The electron affinity of cerium is 0.60 eV.

In the gas phase, ruthenium has an electron affinity of 1.05 eV as a free atom.